At the DFT-r2SCAN level, monoclinic AgSeO4 [C2/c, #15] (absolute temperature 300 K) shows a lattice thermal conductivity along the a axis of 3.8 W/(m·K), a lattice thermal conductivity along the b axis of 1.1 W/(m·K) and a c-axis lattice thermal conductivity of 3.7 W/(m·K).

According to DFT-r2SCAN, tetragonal magnesium zirconium platinum antimonide (MgZrPt2Sb2) [I-42d, #122] (absolute temperature 600 K) has a lattice thermal conductivity along the a axis of 3.9 W/(m·K), a lattice thermal conductivity along the b axis of 3.9 W/(m·K) and a c-axis lattice thermal conductivity of 3.9 W/(m·K).

At the DFT-r2SCAN level, orthorhombic titanium tin oxide (TiSn7O16) [Immm, #71] (absolute temperature 300 K) shows a phononic part of the thermal conductivity of 23 W/(m·K), an isotopically pure lattice thermal conductivity of 24 W/(m·K), a lattice thermal conductivity κ_L for 100 nm grains of 13 W/(m·K), a lattice contribution to the thermal diffusivity of 9.1 mm²/s, a C_V of 2.59 MJ/(m³ K) and a heat-capacity-weighted mean anharmonic linewidth relative to frequency (%) of 1.0.

According to r2SCAN+U, cubic magnesium vanadium oxide (MgVO2) [Fd-3m, #227] (absolute temperature 300 K) has a phononic part of the thermal conductivity of 33 W/(m·K), an isotopically pure lattice thermal conductivity of 34 W/(m·K), a lattice thermal conductivity κ_L for 100 nm grains of 14 W/(m·K), a lattice contribution to the thermal diffusivity of 10 mm²/s, a C_V of 3.26 MJ/(m³ K) and a heat-capacity-weighted mean anharmonic linewidth relative to frequency (%) of 0.56.

According to r2SCAN+rVV10, tetragonal Ga2TeSe2 [I41md, #109] (absolute temperature 300 K) has a phononic part of the thermal conductivity of 3.1 W/(m·K), an isotopically pure lattice thermal conductivity of 3.1 W/(m·K), a lattice thermal conductivity κ_L for 100 nm grains of 1.6 W/(m·K), a lattice contribution to the thermal diffusivity of 2.2 mm²/s, a C_V of 1.39 MJ/(m³ K) and a heat-capacity-weighted mean anharmonic linewidth relative to frequency (%) of 1.1.

According to r2SCAN+rVV10, 3R-MoSe2 [R3m] (at 300 K) has a phononic part of the thermal conductivity of 34 W/(m·K), an isotopically pure lattice thermal conductivity of 37 W/(m·K), a lattice thermal conductivity κ_L for 100 nm grains of 14 W/(m·K), a lattice contribution to the thermal diffusivity of 18 mm²/s, a C_V of 1.84 MJ/(m³ K) and a heat-capacity-weighted mean anharmonic linewidth relative to frequency (%) of 0.31. Experiment gives MoSe2 (P63/mmc) a thermal conductivity of 2.5 W/(m K) (along c, 295 K, time-domain thermoreflectance).

According to r2SCAN+U, tetragonal BiCrSbO6 [P42nm, #102] (absolute temperature 600 K) has a phononic part of the thermal conductivity of 4.1 W/(m·K), an isotopically pure lattice thermal conductivity of 4.1 W/(m·K), a lattice thermal conductivity κ_L for 100 nm grains of 3.1 W/(m·K), a lattice contribution to the thermal diffusivity of 1.3 mm²/s, a C_V of 3.16 MJ/(m³ K) and a heat-capacity-weighted mean anharmonic linewidth relative to frequency (%) of 3.3.

At the DFT-r2SCAN level, orthorhombic praseodymium gallium oxide (PrGaO3) [Pnma, #62] (absolute temperature 300 K) shows a phononic part of the thermal conductivity of 5.8 W/(m·K), an isotopically pure lattice thermal conductivity of 5.8 W/(m·K), a lattice thermal conductivity κ_L for 100 nm grains of 3.9 W/(m·K), a lattice contribution to the thermal diffusivity of 2.1 mm²/s, a C_V of 2.83 MJ/(m³ K) and a heat-capacity-weighted mean anharmonic linewidth relative to frequency (%) of 2.7.

According to DFT-r2SCAN, orthorhombic KGa(SeO3)2 [Pnma, #62] (absolute temperature 600 K) has a lattice thermal conductivity along the a axis of 1.0 W/(m·K), a lattice thermal conductivity along the b axis of 2.0 W/(m·K) and a c-axis lattice thermal conductivity of 0.77 W/(m·K).

At the DFT-r2SCAN level, Pr3Si2O7Cl3 [P21] (at 600 K) shows a lattice thermal conductivity along the a axis of 1.1 W/(m·K), a lattice thermal conductivity along the b axis of 0.82 W/(m·K) and a c-axis lattice thermal conductivity of 1.0 W/(m·K).

At the DFT-r2SCAN level, monoclinic Ge7Si9 [Pm, #6] (absolute temperature 300 K) shows a phononic part of the thermal conductivity of 37 W/(m·K), an isotopically pure lattice thermal conductivity of 40 W/(m·K), a lattice thermal conductivity κ_L for 100 nm grains of 8.7 W/(m·K), a lattice contribution to the thermal diffusivity of 22 mm²/s, a C_V of 1.66 MJ/(m³ K) and a heat-capacity-weighted mean anharmonic linewidth relative to frequency (%) of 0.34.

According to DFT-r2SCAN, monoclinic KHC3O2 [P21/c, #14] (absolute temperature 300 K) has a phononic part of the thermal conductivity of 1.1 W/(m·K), an isotopically pure lattice thermal conductivity of 1.1 W/(m·K), a lattice thermal conductivity κ_L for 100 nm grains of 1.0 W/(m·K), a lattice contribution to the thermal diffusivity of 0.65 mm²/s and a C_V of 1.75 MJ/(m³ K).